Simulation summary

Crystal & Space group & Theory & Bulk modulus B [GPa] & observed \\
\hline
β-HgS & F-43m & DFT (r2SCAN) & 58 & HgS (P3221): bulk modulus 19.4 GPa (powder, high-pressure X-ray diffraction to 20 GPa) \\
lithium gallate & I4$_1$/amd, #141 & DFT (r2SCAN) & 147 & - \\
CsCl-type CaTl & Pm$\bar{3}$m, #221 & DFT (PBE) & 31 & - \\
IrAsTe & Pca21 & DFT (r2SCAN) & 151 & - \\
CsCo$_2$As$_2$ & I4/mmm, #139 & DFT (r2SCAN) & 53 & - \\
barium hexaselenohypodiphosphate & P2$_1$/c, #14 & r2SCAN+rVV10 & 29 & - \\
TiAl$_2$ & Cmcm, #63 & DFT (PBEsol) & 110 & - \\
CsPbAs & P3m1, #156 & r2SCAN+rVV10 & 25 & - \\